DFT results

Crystal	Space group	Case	Functional	Remark	Result	expt.
Ba2Au3Zn4In	P-4m2	-	r2SCAN meta-GGA	-	principal EFG component V_zz at the Ba site 0.71 ×10²¹ V/m²; asymmetry parameter of the electric field gradient at Ba 0.41; size of the Ba NMR quadrupolar coupling C_Q 4.05 MHz; frequency of the uppermost Ba NQR line 2.08 MHz; principal EFG component V_zz at the In site -10.8 ×10²¹ V/m²; asymmetry parameter of the electric field gradient at In 0.00	-
ScCo2GeC	Cmcm	-	r2SCAN meta-GGA	-	magnetic moment 0.00 μB/atom	-
strontium metaniobate (SrNb2O6)	Pbcn	-	HSE06 hybrid DFT	-	Young's modulus calculated with HSE06 134 GPa; shear modulus 52.6 GPa; HSE06 bulk modulus 100 GPa	-
Ga2AlAs3(10-10) surface	P31m	18.0 Å slab	GAM	-	surface electron affinity 3.71 eV	-
Mo2Pd3Pt	Pmm2	-	r2SCAN meta-GGA	-	average interband contribution to Im(ε) in the 800–2500 nm range 46	-
Pm-3m YZn(100) on Pnma Sb2S3(100)	-	-	r2SCAN+rVV10 with HSE06 band edges	this method failed a lab check: a barrier's change between two metals on one substrate	n-type barrier height 0.527 eV; p-type barrier height 1.26 eV	-
TiGeO4	P21/c	-	r2SCAN meta-GGA	-	single-axis rms displacement u_rms (Ti, 0 K) 0.042 Å; single-axis rms displacement u_rms (Ge, 0 K) 0.034 Å; single-axis rms displacement u_rms (O, 0 K) 0.051 Å	-
Ca2MgS3	Immm	-	r2SCAN meta-GGA	-	energy above the convex hull 40 meV atom⁻¹; E_coh per atom 4.62 eV/atom; volumetric mass density 2.61 g cm⁻³	-
AgPdF5	Immm	-	r2SCAN meta-GGA	-	maximum ρλ over the transport axes 123 ×10⁻¹⁶ Ω m²; transport spin polarization P_t -35 %	-
M'-type yttrium tantalate	-	-	HSE06 hybrid DFT	-	calculated minimum direct energy gap 6.11 eV; calculated SOC-corrected band gap 5.68 eV	optical gap 5.1 eV (at an unstated temperature, from absorption and luminescence, on a powder); YTaO4 (C2/c): band gap 5.0 eV (transmittance)
InAsSe3	C2/m	electron carriers	r2SCAN+SOC	The undoped crystal's own electrons and holes change the coefficient by 10 μV/K or more up to 10¹⁹ per cm³ at 600 K and up to 10¹⁹ at 900 K, and the second set's often at heavier doping and lower temperature too. Those values hang on the gap, and on giving electrons and holes the same relaxation time. r2SCAN usually makes a gap too narrow. HSE06 gives these bands a gap of 0.87 eV	thermoelectric power (TEP) at 600 K with doping of 1e+18 per cubic centimetre -252 μV/K; thermoelectric power (TEP) at 600 K with doping of 1e+19 per cubic centimetre -311 μV/K; thermoelectric power (TEP) at 600 K with doping of 1e+20 per cubic centimetre -145 μV/K	-
P212121 Rb2S5(001)/P63mc CdS(10-10) interface	-	-	r2SCAN+rVV10 with HSE06 band edges	-	valence-band offset (Rb2S5 minus CdS) 0.25 eV; conduction-band offset (Rb2S5 minus CdS) 0.82 eV	-
Mg3STe2	Imm2	-	PET-OMAD-S (machine-learned potential)	-	volume 29.3 Å³ per atom	-
Ag3Ni2RhO6	C2/m	-	r2SCAN+U	-	nearest-neighbour Rh–O distance 1.99 Å; nearest-neighbour Ni–O distance 2.02 Å; nearest-neighbour Ag–O distance 2.07 Å	-
Ag2InAlSe4	I-4	-	DD-RSH-CAM	-	calculated direct band gap 2.001 eV	-
tricalcium silicate (Ca3SiO5)	P63mc	electron carriers	r2SCAN+SOC	-	thermoelectric power (TEP) at 900 K with doping of 1e+18 per cubic centimetre -548 μV/K; thermoelectric power (TEP) at 900 K with doping of 1e+19 per cubic centimetre -352 μV/K; thermoelectric power (TEP) at 900 K with doping of 1e+20 per cubic centimetre -168 μV/K	-
RhIr2Cu	P4mm	-	r2SCAN meta-GGA	-	formation energy 0.03 eV/atom	-
Be2Sn2As3P	C2	-	r2SCAN meta-GGA	-	a-axis lattice thermal conductivity at room temperature (r2SCAN, phonon BTE) 23.48 W/mK; κ_L along b at room temperature (r2SCAN, phonon BTE) 24.75 W/mK; lattice contribution to the c-axis thermal conductivity at room temperature from Boltzmann transport theory at the r2SCAN level 24.61 W/mK; mean free path above which phonons carry half of the heat at room temperature (Boltzmann transport, r²SCAN) 358.7 nm; isotopically pure average lattice thermal conductivity at room temperature (r2SCAN, BTE) 25.82 W/mK; 4ph scattering rate Γ_4ph normalised by the total rate for heat-carrying modes at room temperature (BTE with r2SCAN force constants) 5.9 %	-
ordered Mg0.5Zn0.5Te	I-42d	-0.5% (110) biaxial strain	DFT (PBEsol)	-	lowest zone-centre optic mode frequency (negative when imaginary) 50.00 1/cm	-
triclinic rubidium dichromate	P-1	-	HSE06 hybrid DFT	-	calculated energy band gap 4.27 eV	-
calcium pyroantimonate (Ca2Sb2O7)	Imma	missing calcium atom, 4c site (0.25, 0.25, 0.25)	r2SCAN with HSE06 band edges	-	(−1/−2) thermodynamic transition level above the valence band edge 1.71 eV; (−1/−2) thermodynamic transition level below the conduction band edge 2.07 eV	-
CuAuS	Cmcm	-	r2SCAN meta-GGA	-	mean Cu Bader volume 14.8 Å3; mean Au Bader volume 26.2 Å3; mean S Bader volume 20.7 Å3	-
BaBi2B4O10	P21/c	-	r2SCAN meta-GGA	-	formation energy -2.39 eV/atom	-
O3-NaScO2	R-3m	-	r2SCAN meta-GGA	-	principal EFG component V_zz at the Na site -0.80 ×10²¹ V/m²; asymmetry parameter of the electric field gradient at Na 0.00; size of the Na NMR quadrupolar coupling C_Q 2.02 MHz; frequency of the uppermost Na NQR line 1.01 MHz; principal EFG component V_zz at the Sc site 2.49 ×10²¹ V/m²; asymmetry parameter of the electric field gradient at Sc 0.00	-